Simulation summary

Q: What does r2SCAN+U give for Y2MoO5 in Pnma?
A: The b-axis hole mass mh,b is 2.3 m0, the hole mass parallel to the c-axis is 3.0 m0 and the hole eff. mass (a direction) is 9.5 m0.

Q: What does r²SCAN give for hexagonal Cr3Ta4 in P6/mmm?
A: The Im ε_inter at ħω = 0.5 eV is 54, the Im ε_inter at ħω = 0.75 eV is 47, the Im ε_inter at ħω = 1 eV is 53, the Im ε_inter at ħω = 1.25 eV is 48, the Im ε_inter at ħω = 1.5 eV is 39 and the Im ε_inter at ħω = 2 eV is 36.

Q: What does r2SCAN+rVV10 give for Ni2CuSn in Fm-3m?
A: The cell volume per atom is 12.9 Å^3/atom.
Experimentally, Ni2CuSn (Fm-3m) has a volume of 13.05 Å³/atom (diffraction).

Task: estimate the HSE06 result for cubic BiTlCs2Cl6 in Fm-3m.
Answer: cell volume per atom 38.2 Å^3/atom

Task: estimate the r²SCAN result for RbNdO2 in R-3m (at 600 K).
Answer: κ_lat 2.6 W/(m K), κ_lat without phonon-isotope scattering 2.6 W/(m K), lattice thermal conductivity κL for 100 nm grains 2.3 W/(m K), lattice contribution to the thermal diffusivity 1.2 mm²/s, heat capacity at constant volume (Cv) 2.13 MJ/(m³ K) and anharmonic linewidth/frequency (heat-capacity-weighted, %) 5.9

Q: What does r2SCAN+rVV10 give for orthorhombic NiCeC2 in Amm2?
A: The C33 is 259 GPa, the C44 is 120 GPa and the C66 is 77.2 GPa.

Task: estimate the r2SCAN+SOC result for tetragonal ordered CdSn0.5Si0.5P2 in I-4 (-2.4% (110) biaxial strain).
Answer: calculated energy gap 1.54 eV

Task: estimate the r²SCAN result for tetragonal SnCo2Ti2Se in P-4m2.
Answer: bulk modulus B 152 GPa

Task: estimate the r²SCAN result for rhombohedral Sr2PbAs2O8 in R-3m.
Answer: shear modulus μ 43 GPa and Young's modulus 111 GPa

Task: estimate the r²SCAN result for orthorhombic NiCoB in Fmmm.
Answer: principal EFG component Vzz at the Co site 3.62 ×10²¹ V/m², η of the EFG at Co 0.39, Co quadrupolar coupling constant CQ (absolute value) 36.8 MHz, highest zero-field quadrupole resonance frequency of the Co nuclei 7.75 MHz, principal EFG component Vzz at the Ni site 4.11 ×10²¹ V/m² and η of the EFG at Ni 0.57

Q: What does r2SCAN shifted to the HSE06 gap give for monoclinic VCrNa2Se4 in P2/m?
A: The static refractive index n(0) is 2.99, the high-frequency relative permittivity is 8.95, the refractive index at a wavelength of 589 nm is 2.72, the static electronic birefringence is 0.712, the birefringence (λ = 589 nm) is 0.345 and the energy at which direct absorption first reaches 1 per micrometre is 1.06 eV.

Task: estimate the HSE06+SOC result for the In0.4375Al0.4375Ga0.125P/GaAs heterojunction, coherently strained to (001)-oriented GaAs.
Answer: VBO (In0.4375Al0.4375Ga0.125P relative to GaAs) -0.721 eV, calculated Eg(In0.4375Al0.4375Ga0.125P) 2.164 eV and calculated Eg(GaAs) 1.304 eV